Simulation summary

DFT-LDA predicts that SbGaSeTe2 [R3m] has a mean atomic volume of 26.3 Å3/atom.

r2SCAN meta-GGA gives Os7B3 [P63mc] a mean atomic volume of 11.7 Å3/atom.

r2SCAN meta-GGA gives Hf2In2N [R-3m] a mean atomic volume of 18.6 Å3/atom.

r2SCAN meta-GGA predicts that SrPtTeO6 [P312] has a mean atomic volume of 14.2 Å3/atom.

r2SCAN meta-GGA gives Ca2ZnOsO6 [P21/c] a mean atomic volume of 11.5 Å3/atom.

DFT (PBEsol) gives LaO [Fm-3m] a mean atomic volume of 16.5 Å3/atom.

SOGGA predicts that La2Co [R-3m] has a mean atomic volume of 26.8 Å3/atom.

Experimentally, Ag2PbP2O7 (P-1) has a volume of 14.17 Å³/atom (diffraction). r2SCAN meta-GGA predicts that Ag2PbP2O7 [P-1] has a mean atomic volume of 13.9 Å3/atom.

r2SCAN meta-GGA predicts that Ca5Au2Ga [I4/mcm] has a mean atomic volume of 28.2 Å3/atom.

In experiments on Tb2O3 (C2/m), the volume is 14.19 Å³/atom (diffraction). r2SCAN meta-GGA predicts that hexagonal Tb2O3 has a mean atomic volume of 13.7 Å3/atom.

r2SCAN meta-GGA gives LiBaCl3 [Pm-3m] a mean atomic volume of 23.0 Å3/atom.

r2SCAN meta-GGA predicts that BaSr4N2Te2 [C2/m] has a mean atomic volume of 31.7 Å3/atom.

r2SCAN+U+rVV10 gives TlFe2PdCl8 [C2/m] a mean atomic volume of 26.3 Å3/atom.

r2SCAN meta-GGA predicts that NbNi6Te2 [I4mm] has a mean atomic volume of 14.8 Å3/atom.

SOGGA11 predicts that WNi7 [P-6m2] (uniaxially strained by -1.5% along [1-100]) has a mean atomic volume of 12.1 Å3/atom.

Measurements on HfGeS (P4/nmm) find a volume of 17.25 Å³/atom (diffraction). r2SCAN+rVV10 predicts that HfGeS [P4/nmm] has a mean atomic volume of 17.2 Å3/atom.

r2SCAN meta-GGA predicts that Nb2Ir2InBi [I-42d] has a mean atomic volume of 20.5 Å3/atom.

PET-MAD-S 1.6 (machine-learned potential) predicts that SiGeO4 [I-4] (1/1 superlattice) has a mean atomic volume of 15.3 Å3/atom.

optB88-vdW gives TaSn4S6Se4 [P3m1] a mean atomic volume of 24.3 Å3/atom.

r2SCAN meta-GGA gives Ca4Ag [I-42d] a mean atomic volume of 37.6 Å3/atom.

HSE06 hybrid DFT gives TaNb2WO6 [R3] a mean atomic volume of 11.1 Å3/atom.

Experimentally, unstrained UCdO4 (Cmmm) has a volume of 14.09 Å³/atom (diffraction). mBEEF predicts that UCdO4 [R-3m] (+4.5% biaxial strain in the (0001) plane) has a mean atomic volume of 13.1 Å3/atom.

MACE-MPA-0 (machine-learned potential) gives NbNiSn [F-43m] a mean atomic volume of 17.9 Å3/atom.

r2SCAN meta-GGA predicts that LiSr3TaO6 [R-3c] has a mean atomic volume of 14.1 Å3/atom.